Simulation summary

When BaSr3Mg2P4 (space group Cm) is calculated with mBEEF, the volume is 28 Å³ per atom.
We ran r²SCAN on MgCd₅Se₄Te₂ (space group P3m1) and found that its volume is 30 Å³ per atom.
We ran PET-OMat-S (machine-learned potential) on Pt₃Fe (space group I4/mmm) (+1.5% biaxial strain in the (001) plane) and found that its volume is 15 Å³ per atom. In the lab, unstrained Pt3Fe (Pm-3m) shows a volume of 14.42 Å³/atom (diffraction).
When Ga₆Hf₁₀C (space group P-31m) is calculated with PET-OMat-S (machine-learned potential), the volume is 19 Å³ per atom.
When Si₄CGe₃ (space group P3m1) is calculated with LDA, the volume is 18 Å³ per atom.
When GeCl₃F₃Si (space group C2/m) (at 1 GPa) is calculated with PET-MAD-S 1.6+D3(BJ) (machine-learned potential), the volume is 21 Å³ per atom.
We ran r2SCAN+rVV10 on SnHfS₂Se₂ (space group C2/m) and found that its volume is 25 Å³ per atom.
When alpha-Nb₂C (space group Pnma) is calculated with r²SCAN, the volume is 14 Å³ per atom.
When CuPt-ordered In₂SbAs is calculated with r2SCAN+rVV10, the volume is 31 Å³ per atom.
We ran r²SCAN on Ni12Al3Sb (space group P4/mmm) and found that its volume is 11 Å³ per atom.
We ran N12 on InHgRbF₆ (space group P312) and found that its volume is 20 Å³ per atom.
When Mg₃HgSe₄ (space group Amm2) is calculated with SevenNet-0+D3(BJ) (machine-learned potential), the volume is 27 Å³ per atom.
When GaNi₃Mn₄ (space group P4/mmm) is calculated with r²SCAN, the volume is 13 Å³ per atom.
We ran r²SCAN on Zn₁₆NiSc₂ (space group R3m) and found that its volume is 15 Å³ per atom.
When U5Ge4 (space group P63/mcm) is calculated with r²SCAN, the volume is 23 Å³ per atom.
When Al₃₂Na₅Ge₄ (space group P4mm) is calculated with r2SCAN+rVV10, the volume is 18 Å³ per atom.
When ZnCdMg₂O₄ (space group P-4m2) is calculated with BLYP, the volume is 14 Å³ per atom.
We ran r²SCAN on Mn₄ZrSi₂ (space group P4₂/mnm) and found that its volume is 14 Å³ per atom.
We ran MACE-MPA-0 (machine-learned potential) on NiTa₇ (space group Im-3m) (+1.5% biaxial strain in the (110) plane) and found that its volume is 18 Å³ per atom.
When ZnAgSr₂ (space group P4/mmm) is calculated with r²SCAN, the volume is 29 Å³ per atom.
When Pd₃SrB (space group Imma) is calculated with r²SCAN, the volume is 18 Å³ per atom.
When rhombohedral BaBiO3 (space group R-3) is calculated with PET-OMAD-S (machine-learned potential), the volume is 16 Å³ per atom. Experimentally, it has a volume of 16.52 Å³/atom (diffraction).
When HgZn₂S₃ (space group Cmc2₁) is calculated with PET-OMat-S (machine-learned potential), the volume is 22 Å³ per atom.
When MgBa₂S₂I₂ (space group I4/mmm) is calculated with r²SCAN, the volume is 32 Å³ per atom.
When Zn₇Rh (space group Fm-3m) is calculated with r²SCAN, the volume is 14 Å³ per atom.
When GaIn₃PAs₃ (space group P3m1) (-0.75% biaxial strain in the (0001) plane) is calculated with MACE-MPA-0+D3(BJ) (machine-learned potential), the volume is 26 Å³ per atom.
We ran GGA-PBEsol on PdMoNb₆ (space group I4/mmm) (-1.5% biaxial strain in the (110) plane) and found that its volume is 17 Å³ per atom.
We ran GGA-PBEsol on NaCl-type YbTe and found that its volume is 29 Å³ per atom. As measured, YbTe (Fm-3m) has a volume of 32.25 Å³/atom (diffraction).
When La5SbBi4 (space group I4/m) (+2% uniaxial strain along [001]) is calculated with GGA-PBEsol, the volume is 35 Å³ per atom.
We ran LDA on K2LiHgF6 (space group Fm-3m) and found that its volume is 13 Å³ per atom.
When Zn₄Pd₃CoSr₂ (space group P-4m2) is calculated with PET-OMat-S (machine-learned potential), the volume is 20 Å³ per atom.
We ran r²SCAN on Pt₂LuLa (space group Amm2) and found that its volume is 23 Å³ per atom.